{"compound": "cobalt vanadium tungsten nitride CoVWN₄", "space_group": "Ima2", "method": "r2SCAN", "site magnetic moment (max.) [μ_B]": 2.08, "J_s [T]": 0.02, "magnitude of the spin polarisation of the Fermi-level density of states [%]": 45}
{"compound": "LiVFe2Si2", "space_group": "P-3m1", "method": "r2SCAN", "site magnetic moment (max.) [μ_B]": 1.78, "J_s [T]": 0.00, "magnitude of the spin polarisation of the Fermi-level density of states [%]": 0.00, "min(E_non-FM) − E_FM [meV per magnetic atom]": -69.2}
{"compound": "chromium silver germanide CrAgGe₂", "space_group": "Amm2", "method": "r2SCAN", "site magnetic moment (max.) [μ_B]": 3.36, "J_s [T]": 0.01, "magnitude of the spin polarisation of the Fermi-level density of states [%]": 5}
{"compound": "sodium manganese arsenide NaMnAs", "space_group": "P4/nmm", "method": "r2SCAN", "site magnetic moment (max.) [μ_B]": 3.96, "J_s [T]": 0.00, "min(E_non-FM) − E_FM [meV per magnetic atom]": -461, "experimental value": "ordered moment = 4.01 μB (PbFCl type, for Mn, extrapolated to 0 K)"}
{"compound": "SrCo(SO4)2", "space_group": "R-3", "method": "r2SCAN+U", "remark": "the magnetic order is undecided", "site magnetic moment (max.) [μ_B]": 2.66, "J_s [T]": 0.25, "min(E_non-FM) − E_FM [meV per magnetic atom]": 0.0}
{"compound": "quaternary Heusler SnNiCoMn", "space_group": "F-43m", "method": "r2SCAN", "site magnetic moment (max.) [μ_B]": 3.80, "J_s [T]": 1.26, "magnitude of the spin polarisation of the Fermi-level density of states [%]": 48, "min(E_non-FM) − E_FM [meV per magnetic atom]": 104.3, "experimental value": "saturation moment per atom = 1.2 μB (5 K, magnetisation isotherm to 50 kOe)"}
{"compound": "Ge₂VO₆", "space_group": "Cmmm", "method": "r2SCAN+U", "site magnetic moment (max.) [μ_B]": 0.81, "J_s [T]": 0.00, "min(E_non-FM) − E_FM [meV per magnetic atom]": -10}
{"compound": "tantalum cobalt boride Ta₂CoB₂", "space_group": "P4/mbm", "method": "PBEsol", "remark": "the magnetic order is undecided", "site magnetic moment (max.) [μ_B]": 0.96, "J_s [T]": 0.00, "magnitude of the spin polarisation of the Fermi-level density of states [%]": 0.00, "min(E_non-FM) − E_FM [meV per magnetic atom]": -3}
{"compound": "Mn-Co-Sn compound MnCoSn", "space_group": "Cmcm", "method": "r2SCAN", "site magnetic moment (max.) [μ_B]": 3.67, "J_s [T]": 0.00, "magnitude of the spin polarisation of the Fermi-level density of states [%]": 0.00, "min(E_non-FM) − E_FM [meV per magnetic atom]": -8, "experimental value": "MnCoSn (Ni2In type, P63/mmc): saturation moment per atom = 0.7 μB"}
{"compound": "VSi₆C₆HS₂", "space_group": "P3m1", "method": "r2SCAN", "remark": "the magnetic order is undecided", "site magnetic moment (max.) [μ_B]": 0.63, "J_s [T]": 0.04, "magnitude of the spin polarisation of the Fermi-level density of states [%]": 9, "min(E_non-FM) − E_FM [meV per magnetic atom]": 0.0}
{"compound": "MgCoB4", "space_group": "P6/mmm", "method": "r2SCAN", "site magnetic moment (max.) [μ_B]": 1.16, "J_s [T]": 0.00, "magnitude of the spin polarisation of the Fermi-level density of states [%]": 0.00, "min(E_non-FM) − E_FM [meV per magnetic atom]": -39}
{"compound": "zirconium iron nitride Zr₂FeN", "space_group": "P6₃/mmc", "method": "r2SCAN", "site magnetic moment (max.) [μ_B]": 2.34, "J_s [T]": 0.23, "magnitude of the spin polarisation of the Fermi-level density of states [%]": 16, "min(E_non-FM) − E_FM [meV per magnetic atom]": 21}
{"compound": "MnYb₃AsF₅", "space_group": "P6₃mc", "method": "r2SCAN+U", "site magnetic moment (max.) [μ_B]": 3.91, "J_s [T]": 0.00, "magnitude of the spin polarisation of the Fermi-level density of states [%]": 0.00, "min(E_non-FM) − E_FM [meV per magnetic atom]": -82.6}
{"compound": "copper zinc nickel oxide CuZnNiO₃", "space_group": "Cm", "method": "r2SCAN+U", "remark": "the magnetic order is undecided", "site magnetic moment (max.) [μ_B]": 1.64, "J_s [T]": 0.19, "magnitude of the spin polarisation of the Fermi-level density of states [%]": 93, "min(E_non-FM) − E_FM [meV per magnetic atom]": -80}
{"compound": "titanium vanadium oxide TiV₂O₆", "space_group": "P4₂/mnm", "method": "r2SCAN+U", "site magnetic moment (max.) [μ_B]": 0.83, "J_s [T]": 0.26, "min(E_non-FM) − E_FM [meV per magnetic atom]": 5}
{"compound": "FeCoZnCuS₄", "space_group": "P222₁", "method": "r2SCAN+rVV10", "site magnetic moment (max.) [μ_B]": 3.40, "J_s [T]": 0.00, "min(E_non-FM) − E_FM [meV per magnetic atom]": -264}
{"compound": "V₆LiOF₂₃", "space_group": "Cm", "method": "r2SCAN+U+rVV10", "site magnetic moment (max.) [μ_B]": 0.75, "J_s [T]": 0.00, "min(E_non-FM) − E_FM [meV per magnetic atom]": -43}
{"compound": "iron niobium oxide FeNbO₄", "space_group": "C2/m", "method": "r2SCAN+rVV10", "site magnetic moment (max.) [μ_B]": 3.80, "J_s [T]": 0.00, "min(E_non-FM) − E_FM [meV per magnetic atom]": -131}
{"compound": "zirconium manganese silicide ZrMnSi", "space_group": "P-62m", "method": "r2SCAN", "site magnetic moment (max.) [μ_B]": 3.25, "J_s [T]": 0.64, "magnitude of the spin polarisation of the Fermi-level density of states [%]": 46, "min(E_non-FM) − E_FM [meV per magnetic atom]": 89}
{"compound": "CuB2O4", "space_group": "I-42d", "method": "r2SCAN+U", "remark": "the magnetic order is undecided", "site magnetic moment (max.) [μ_B]": 0.73, "J_s [T]": 0.13, "min(E_non-FM) − E_FM [meV per magnetic atom]": -3}
{"compound": "MnSb₄O₁₂", "space_group": "P1", "method": "r2SCAN+U", "site magnetic moment (max.) [μ_B]": 2.56, "J_s [T]": 0.00, "min(E_non-FM) − E_FM [meV per magnetic atom]": -2}
{"compound": "Mg2Co5B4", "space_group": "Pbam", "method": "r2SCAN", "site magnetic moment (max.) [μ_B]": 1.11, "J_s [T]": 0.40, "magnitude of the spin polarisation of the Fermi-level density of states [%]": 46, "min(E_non-FM) − E_FM [meV per magnetic atom]": 18}
{"compound": "cobalt thorium chloride CoThCl₆", "space_group": "C2/c", "method": "r2SCAN+U+rVV10", "remark": "the magnetic order is undecided", "site magnetic moment (max.) [μ_B]": 2.68, "J_s [T]": 0.18, "min(E_non-FM) − E_FM [meV per magnetic atom]": 0.0}
{"compound": "manganese cobalt arsenide MnCo₂As₂", "space_group": "R3m", "method": "r2SCAN+rVV10", "site magnetic moment (max.) [μ_B]": 3.72, "J_s [T]": 0.89, "magnitude of the spin polarisation of the Fermi-level density of states [%]": 45, "min(E_non-FM) − E_FM [meV per magnetic atom]": 11.9}